According to rVV10, PtSBr2 in P21/m (+1% biaxial strain in the (100) plane) has a lowest optical phonon at the zone centre (negative if imaginary) of 36.99 cm⁻¹. At the DFT-PBEsol level, ZnCoHf in Cmcm, orthorhombic shows a lowest optical phonon at the zone centre (negative if imaginary) of 120.8 cm⁻¹. At the DFT-PBEsol level, Na8SF6 in R-3, rhombohedral shows a lowest optical phonon at the zone centre (negative if imaginary) of 65.52 cm⁻¹, a mean electronic relative permittivity of 2.226, a long-wavelength refractive index (mean over directions) of 1.492 and a birefringence (extraordinary less ordinary index) of 0.003. At the DFT-PBEsol level, CuAuBr6 in R-3, rhombohedral shows a lowest optical phonon at the zone centre (negative if imaginary) of 36.46 cm⁻¹. At the MACE-MPA-0 (machine-learned potential) level, W3S8O in Cmmm, orthorhombic (at p = 8 GPa) shows a lowest optical phonon at the zone centre (negative if imaginary) of -361.8 cm⁻¹. According to MACE-MPA-0 (machine-learned potential), IrGe2 in C2/m has a lowest optical phonon at the zone centre (negative if imaginary) of 67.27 cm⁻¹. According to PET-OMAD-S (machine-learned potential), AlGa3PAs3 in R3m, rhombohedral (+2.4% (11-20) biaxial strain) has a lowest optical phonon at the zone centre (negative if imaginary) of 48.99 cm⁻¹. At the DFT (r2SCAN) level, RuTa2 in P-3m1, trigonal shows a lowest optical phonon at the zone centre (negative if imaginary) of 134.7 cm⁻¹. Experimentally, CaF2 (Fm-3m) has a thermal conductivity of 9.7 W/(m K) (295 K, two-strip method). According to DFT (r2SCAN), CaF2 in Fm-3m, cubic has a lowest optical phonon at the zone centre (negative if imaginary) of 272.7 cm⁻¹ and a mean lattice thermal conductivity at 300 K of 12.38 W/(m K). According to SevenNet-0 (machine-learned potential), Cu2SrSiS4 in I-42m, tetragonal has a lowest optical phonon at the zone centre (negative if imaginary) of 29.04 cm⁻¹. According to DFT-PBEsol, GaBiO4 in Cmmm (remark: doubtful) has a lowest optical phonon at the zone centre (negative if imaginary) of 88.08 cm⁻¹. According to DFT (r2SCAN), Na3InP2 in Ibam has a lowest optical phonon at the zone centre (negative if imaginary) of -28.92 cm⁻¹, a mean electronic relative permittivity of 6.633 and a long-wavelength refractive index (mean over directions) of 2.576. At the hybrid DFT (HSE06) level, Li4Cs2Br5Cl in I-42m, tetragonal (at p = 0.5 GPa) shows a lowest optical phonon at the zone centre (negative if imaginary) of 45.67 cm⁻¹. According to DFT-PBEsol, Bi3Al3Cd2ZnSe3 in Cm, monoclinic has a lowest optical phonon at the zone centre (negative if imaginary) of 35.16 cm⁻¹. At the PET-OMat-S (machine-learned potential) level, Cr2IrAu5 in I4/mmm shows a lowest optical phonon at the zone centre (negative if imaginary) of 47.13 cm⁻¹. At the DFT (r2SCAN) level, RaLi4Sb2 in R-3m, rhombohedral shows a lowest optical phonon at the zone centre (negative if imaginary) of 60.37 cm⁻¹.